Simulation summary

Formula, Symmetry, Case, Theory, Remark, Electron effective mass m* [m_0], experimental value
AlIn₂P₂As, "I-4m2, No. 119", -, GGA-PBE, -, 0.07, -
4H-Si, P63/mmc, -, GFN1-xTB (tight binding), -, 0.37, Si (phase not stated): electron mass = 0.19 m_e (lowest value of the anisotropic mass)
BN, "F-43m, No. 216", under biaxial strain of -1% in the (110) plane, GLLB-SC, -, 0.39, -
half-Heusler TiNiSn, -, -, r²SCAN, -, 0.78, "electron mass = 1.9 m_e (half-Heusler, polycrystal, 1.3e+19 carriers per cm³, 298 K, density-of-states, derived from Seebeck coefficient and carrier density, minor Ti6Sn5 and Sn phases, Seebeck and Hall)"
TiSi₂C₃, "I-4m2, No. 119", under biaxial strain of +1% in the (001) plane, GLLB-SC, doubtful, 2.00, -
t-HfO₂, -, -, LDA, -, 0.83, -
wolframite-type InVO4, P2/c, -, r²SCAN, -, 2.60, -
zinc-blende ZnS, "F-43m, No. 216", +2% [110] uniaxial strain, r²SCAN, -, 0.19, "unstrained ZnS (cubic, F-43m): electron mass = 0.34 m_e"
NaInSe₂, "R-3m, No. 166", -, GGA-PBE, -, 0.11, -
InAlP2, P3m1, -, GGA-PBEsol, -, 0.35, -
gamma-CuI, F-43m, -, GGA-PBE, -, 0.15, electron mass = 0.3 m_e (quoted handbook value)
Sr3Mg5BeN6, Cmc21, -, r2SCAN+rVV10, -, 0.28, -
ZrGeTe₃Se, "P2₁/m, No. 11", -, r²SCAN, -, 0.67, -
ordered Mg₀.₇₅Cd₀.₂₅Se, "P-43m, No. 215", -, rev-vdW-DF2, -, 0.15, -
α-CsHF2, I4/mcm, -, r²SCAN, -, 0.51, -
half-Heusler LuPtSb, "F-43m, No. 216", -, r2SCAN+rVV10, -, 0.05, -
Ag₂ZrTeO₆, "R-3, No. 148", -, r²SCAN, -, 0.36, -
zinc-blende BP, "F-43m, No. 216", -, PBEsol+D3(BJ), -, 0.30, "electron mass = 0.67 m_e (zincblende, 300 K)"
CuAu-ordered Ga₀.₅Al₀.₅N, "P-4m2, No. 115", "biaxially strained by +2.4% in the (001) plane, cell otherwise fixed", GGA-PBEsol, -, 0.23, -
fluorite-type SrCl₂, -, -, GGA-PBE, -, 0.39, -
Sr₂HfZrO₆, "Pmm2, No. 25", -, r²SCAN, -, 0.53, -
NaCl, -, -, WC, -, 0.40, -
CuCrO2, C2/m, "+1% biaxial strain in the (001) plane, other dimensions held", GGA-PBEsol, -, 0.87, -
CsKTeCl₆, "F-43m, No. 216", under biaxial strain of +1.5% in the (111) plane, r2SCAN+D3(BJ), doubtful, 0.71, -
antifluorite Li₂S, "Fm-3m, No. 225", under biaxial strain of +2.4% in the (111) plane, GGA-PBEsol, -, 0.40, -
InAl₂PAs₂, "P3m1, No. 156", -, PBEsol+D3(BJ), doubtful, 0.34, -
CaIn₂O₄, "C2/m, No. 12", -, r²SCAN, -, 0.34, -
AgNO3·H2O, C2, -, r2SCAN+D4, -, 1.24, -
Pb₂ZrTiO₆, "Fm-3m, No. 225", -, GGA-PBEsol, doubtful, 0.71, -
ordered In₀.₂₅Al₀.₇₅P, "P-4m2, No. 115", -, rSCAN, doubtful, 0.33, -
ordered Ga₀.₅Al₀.₅P, "P-4m2, No. 115", "biaxially strained by +3.6% in the (110) plane, cell otherwise fixed", r²SCAN, doubtful, 0.35, -
zinc-blende AlP, "F-43m, No. 216", -, GGA-PBEsol, -, 0.32, -